Computed values

Q: What does r²SCAN give for Hf3Ti2Sn3 (space group #193)?
A: The absorption of a small sphere in water (400 to 700 nm) is 14 μm²/μm³ and the absorption of a small sphere in water (700 to 1350 nm) is 4.4 μm²/μm³.

Q: What does r²SCAN give for K7CaGd2B15O30 (space group R32)?
A: The other spins edge below the valence band top is 0.11 eV and the other spins edge above the conduction band bottom is 0.00 eV.

Q: What does r2SCAN with HSE06 band edges give for the Li_i defect in magnesite (magnesium carbonate) (remark: further charges may be stable)?
A: The emission width at 300 K (hole capture at charge 0) is 1.11 eV.

Q: What does GGA-PBEsol give for HfTaNbC3 (space group #107) (remark: without LO-TO splitting)?
A: The top optical phonon is 645 cm⁻¹.

Measurements on SO2 (Aea2) find a volume of 18.45 Å³/atom (143 K, diffraction).
Task: estimate the PET-OMAD-S (machine-learned potential) result for sulfur(IV) oxide (space group #40).
Answer: volume 15 Å³ per atom

Q: What does HSE06 give for the Ca 2p3/2 core level of Ca2GeO4 (space group Pnma)?
A: The binding energy from the valence band top is 342.40 eV.

Task: estimate the r²SCAN result for GdY2SbO7 (space group #63).
Answer: nearest neighbours (Sb–O) 1.97 Å, nearest neighbours (Y–O) 2.19 Å and nearest neighbours (Gd–O) 2.33 Å

Q: What does r2SCAN+rVV10 give for the cubic BP(111)A/hexagonal MoSe2(0001) interface, lattice match 2?
A: The work of separation is 0.648 J/m², the shortest distance across is 2.15 Å and the interface dipole is 0.000532 eV.

Task: estimate the r²SCAN result for YZr2Rh2 (space group I4/mmm).
Answer: net moment 0.0 μB per atom

Task: estimate the r2SCAN shifted to the HSE06 gap result for La2UPuN6 (space group P21/c).
Answer: refractive index at long wavelengths 2.95, electronic permittivity 8.68, refractive index at 589 nm 3.36, birefringence at long wavelengths 0.206, birefringence at 589 nm 0.249 and onset of direct absorption at 1 per μm 2.03 eV

Q: What does r²SCAN give for BaRh2InGa (space group P4/nmm)?
A: The mean Bader charge (Ba) is 1.25 e, the mean Bader charge (Rh) is -0.89 e, the mean Bader charge (In) is 0.34 e and the mean Bader charge (Ga) is 0.19 e.

Task: estimate the PET-MAD-S 1.6 (machine-learned potential) result for SrPbSO6 (space group P312).
Answer: lowest optical phonon at the zone centre (negative if imaginary) 88.35 cm⁻¹